Within GGA-PBEsol, ordered Mo0.5W0.5C [P63/mmc, #194] is found to have a density of states within about 0.2 eV of the Fermi energy of 0.271 states/eV per atom.
Within GGA-PBEsol, MnCoGe [P63/mmc] (-0.75% uniaxial strain along [11-20]) is found to have a density of states within about 0.2 eV of the Fermi energy of 0.799 states/eV per atom, a spin polarization near the Fermi level of -11.99 %, a largest local spin magnetic moment μ_spin of 2.475 μB, an E_strain of 0.537 meV per atom and a tension-positive uniaxial stress of -1.921 GPa. Experiment gives MnCoGe (hexagonal Ni2In-type, P63/mmc) an ordered moment of 2.4 μB (for Mn, NMR).
intermetallic AgCo3Al4 [P4/mmm, #123] was studied in GGA-PBEsol, where its density of states within about 0.2 eV of the Fermi energy equals 0.496 states/eV per atom, its G_VRH equals 74.97 GPa, its Young's modulus (Voigt–Reuss–Hill average) equals 194.3 GPa, its single-crystal elastic constant C11 equals 273.4 GPa, its single-crystal elastic constant C12 equals 95.07 GPa and its single-crystal elastic constant C13 equals 135.1 GPa.
intermetallic Y2Al [I4/mcm, #140] was studied in GGA-PBEsol, where its density of states within about 0.2 eV of the Fermi energy equals 1.552 states/eV per atom, its intraband plasma frequency ω_p (isotropic average) equals 2.820 eV, its Drude plasma frequency for light polarized in the basal plane equals 2.369 eV, its unscreened plasma frequency along c equals 3.555 eV, its bulk resistivity × MFP, directional mean equals 16.57 10⁻¹⁶ Ω m² and its ρλ figure of merit for basal-plane transport equals 19.65 10⁻¹⁶ Ω m².
Within SCAN, HfTa2SiC4 [P3m1, #156] is found to have a density of states within about 0.2 eV of the Fermi energy of 0.329 states/eV per atom.
Within GGA-PBEsol, NiCuGaAl [F-43m] is found to have a density of states within about 0.2 eV of the Fermi energy of 0.227 states/eV per atom, an average electron speed at the Fermi level of 10.63 10⁵ m/s, a G_VRH of 47.88 GPa, a Young's modulus (Voigt–Reuss–Hill average) of 130.2 GPa, a single-crystal elastic constant C11 of 173.5 GPa and a single-crystal elastic constant C12 of 144.7 GPa.
Within r²SCAN, intermetallic Mg2PtAg [Cmmm, #65] (remark: doubtful) is found to have a density of states within about 0.2 eV of the Fermi energy of 0.291 states/eV per atom and an average electron speed at the Fermi level of 9.671 10⁵ m/s.
Within r2SCAN+D3(BJ), 1T-platinum diselenide [P-3m1, #164] (+1% uniaxial deformation along [11-20], cell otherwise fixed) is found to have a density of states within about 0.2 eV of the Fermi energy of 0.153 states/eV per atom, an average electron speed at the Fermi level of 3.415 10⁵ m/s, an E_strain of 1.145 meV per atom and a tension-positive uniaxial stress of 1.807 GPa.